Computed values

antiperovskite Ni3ZnC was studied in DFT (PBE), where its G-modulus equals 59 GPa and its Young's modulus equals 161 GPa.

Within DFT (PBE), Cd3Mn5O12 (P1) is found to have a site magnetic moment (max.) of 3.76 μ_B, a magnetization of 0.05 T and a FM stabilisation energy against the most favourable competing order of -42 meV per magnetic atom.

CaBN (Pnma, No. 62) was studied in DFT (r2SCAN), where its ΔE_f equals -0.81 eV atom⁻¹.

perovskite-type AgTiO2F was studied in the Bethe-Salpeter equation (on r2SCAN's bands), where its BSE-calculated electron–hole binding energy of the lowest-lying spin-singlet exciton equals 0.208 eV, its energy offset ΔE of the lowest optically bright exciton from the lowest singlet state equals 0.000 meV, its total oscillator strength of the first bright excitonic transition equals 0.87 per nm³, its oscillator strength of the first bright exciton along its strongest polarization direction equals 1.3 per nm³ and its ΔE_ST equals 6.7 meV.

Within r2SCAN+rVV10, Pb2BrCl3 (Pmc21) is found to have a mean refractive index change per unit pressure of 33.10 10⁻³ per GPa, a maximum stress-optic constant C of 24.44 per TPa, a maximum acousto-optical figure of merit n⁶p²/(ρv³) for longitudinal sound waves of 78.76 10⁻¹⁵ s³/kg and a highest value of the Brillouin figure n⁷p²/(ρv) of 1104 10⁻⁹ m² s/kg.

PtCu2Au2 (I4/mmm) was studied in DFT (r2SCAN), where its B_0 equals 174 GPa.

A sheet of Ti3WTe6S2 was studied in SevenNet-l3i5 (machine-learned potential), where its enthalpy of mixing from the two-dimensional end members W2Te3S and Ti2Te3S of the same structure type equals 24.78 meV atom⁻¹.

Within DFT (PBEsol), the Ru3Al (010) surface (Immm, No. 71) (thickness t = 6.5 Å) is found to have a mean nearest-neighbour (NN) spacing of 2.524 Å, an extent of the slab's atomic coordinates along the surface normal of 4.548 Å and a shortest nearest-neighbor distance of 2.447 Å.

FeZn2H6 (Fm-3m) was studied in DFT (r2SCAN), where its ΔE_f equals 0.11 eV atom⁻¹.

Within DFT (r2SCAN), Co5H (C2/c, No. 15) is found to have a volume of 9.2 Å³ per atom.

Experiment gives NaCl (Fm-3m) a longitudinal speed of sound of 4.55 km/s (halite, isotropic polycrystalline average), a transverse speed of sound of 2.59 km/s (halite) and a Debye temperature of 321 K (0 K). rock-salt NaCl (Fm-3m) was studied in DFT-LDA, where its polycrystalline longitudinal sound velocity equals 4.860 km s⁻¹, its transverse elastic wave velocity in the polycrystal equals 2.739 km s⁻¹ and its Debye temperature from elastic constants equals 331.4 K.

Within PET-MAD-S 1.6 (machine-learned potential), AlBP2 (R3m, No. 160) (+0.8% uniaxial strain parallel to [0001]) is found to have a lowest zone-centre optic mode frequency (negative when imaginary) of 146.1 cm⁻¹.

Ta6C5 (C2/m) was studied in DFT (PBE), where its ρ equals 14.30 g/cm^3, its energy relative to competing phases equals -35 meV atom⁻¹, its cohesive energy per atom equals 8.65 eV atom⁻¹ and its N(E_F) equals 0.33 per eV per atom.

Within DFT (r2SCAN), Li3Tl (Fm-3m, No. 225) is found to have a net spin moment of 0.00 Bohr magnetons per atom.

alpha-nickel(II) sulfide was studied in DFT (PBEsol), where its ρλ product along [001] equals 6.849 10⁻¹⁶ Ω m².

Measurements on NiO (Fm-3m) find a volume of 9.12 Å³/atom (diffraction). NiO (Fm-3m) was studied in r2SCAN+U, where its volume equals 9.2 Å³ per atom.